Reported measurements

In the laboratory, RbNdS2 (α-NaFeO2 type, R-3m, hexagonal axes, Z = 3, X-ray diffraction) shows a unit cell volume of 347.9 Å³.
In the laboratory, GaH12C4NCl4 (Pbcm, 88 atoms per cell, 249 K, diffraction) shows a unit cell volume of 1169 Å³.
According to lab measurements, Nb2SB (P63/mmc, Z = 2, 293 K, powder XRD) has a unit cell volume of 111.3 Å³.
According to lab measurements, La5FeRe3O16 (P-1, 25 atoms per cell, diffraction) has a unit cell volume of 322.8 Å³.